Calculated properties

We ran AM05 on Pt2Cu5Ni in I4/mmm (-2% (100) biaxial strain) and found that its computed E_g is 0.00 eV.
As measured, HfGeSe (P4/nmm) has a volume of 18.61 Å³/atom (diffraction). When HfGeSe in P4/nmm is calculated with PET-OMAD-S (machine-learned potential), the atomic volume is 18.3 Å^3/atom.
When Ir3Si5 in P2_1/c is calculated with r2SCAN, the hole eff. mass (a direction) is 1.0 m_0, the out-of-plane hole effective mass (⊥ ab) is 1.4 m_0 and the hole effective mass along b is 3.4 m_0.
We ran r2SCAN on TaNi6Al in P4/mmm and found that its atomic volume is 11.5 Å^3/atom.
We ran r2SCAN on CaIrSi3 in I4mm and found that its L* (CIELAB colour) is 79, its a* (CIELAB colour) is 3, its CIELAB b* is 5 and its CIELAB chroma is 5.
We ran r2SCAN on a vacancy–vacancy defect pair (V_O–V_Sc) in cubic scandium sesquioxide (remark: the host may rearrange around v_O–v_Sc(+2)) and found that its pair binding energy (positive means attraction) for (V_O-V_Sc)^{2+} from V_O^{2+} + V_Sc^{0} is 1.41 eV.
We ran r2SCAN with HSE06 band edges on substitutional F on the S site (F_S) in Mg2SnS4 in Pnma (on the 8d position, fractional coordinates 0.17, 0.5, 0.24) (remark: further charges may be stable) and found that its spectral width of the emission at room temperature (h⁺ capture, initial q = -1) is 0.47 eV.
When ReAs2 in P6_3/mmc (face: (0 0 1)) is calculated with a learned potential, on slabs that it relaxed and DFT didn't, the average surface energy of the equilibrium crystal shape from slabs relaxed with a machine-learned potential rather than DFT is 0.56 J/m2, the fractional contribution of the dominant facet family to the Wulff surface area, using MLFF-relaxed rather than DFT-relaxed slabs is 71 %, the flatness of the equilibrium crystal shape from slabs relaxed with a machine-learning potential rather than DFT is 1.06, the Wulff shape elongation (MLIP-relaxed slabs, no DFT relaxation) is 1, the ECS sphericity from MLFF-relaxed slabs without DFT relaxation is 0.90 and the Wulff area fraction of {001} from slabs relaxed with a machine-learned potential and not with DFT is 29 %.